Computed values

Q: What does PBEsol, at 300 K with vibrations give for LaCu6P2 in P4/mmm, #123?
A: The atomic volume at room temperature with phonon contributions (PBEsol) is 14.36 Å^3/atom.

Task: estimate the PBEsol, at 300 K with vibrations result for ErBO3 in R-3c, #167.
Answer: atomic volume at room temperature with phonon contributions (PBEsol) 11.49 Å^3/atom
Measurements on ErBO3 (C2/c) find a volume of 10.79 Å³/atom (293 K, diffraction).

Q: What does PBEsol, at 300 K with vibrations give for Y2Ru3Ge5 in Ibam?
A: The atomic volume at room temperature with phonon contributions (PBEsol) is 17.37 Å^3/atom.

Q: What does PBEsol, at 300 K with vibrations give for half-Heusler ZrNiBi?
A: The atomic volume at room temperature with phonon contributions (PBEsol) is 20.04 Å^3/atom.

Q: What does PBEsol, at 300 K with vibrations give for cubic perovskite RbPaO3?
A: The atomic volume at room temperature with phonon contributions (PBEsol) is 16.67 Å^3/atom.

Q: What does PBEsol, at 300 K with vibrations give for Zr2Ga in I4/mcm, #140?
A: The atomic volume at room temperature with phonon contributions (PBEsol) is 19.89 Å^3/atom.
When it is measured, the volume is 20.39 Å³/atom (diffraction).

Task: estimate the PBEsol, at 300 K with vibrations result for RhB in P63/mmc.
Answer: atomic volume at room temperature with phonon contributions (PBEsol) 10.07 Å^3/atom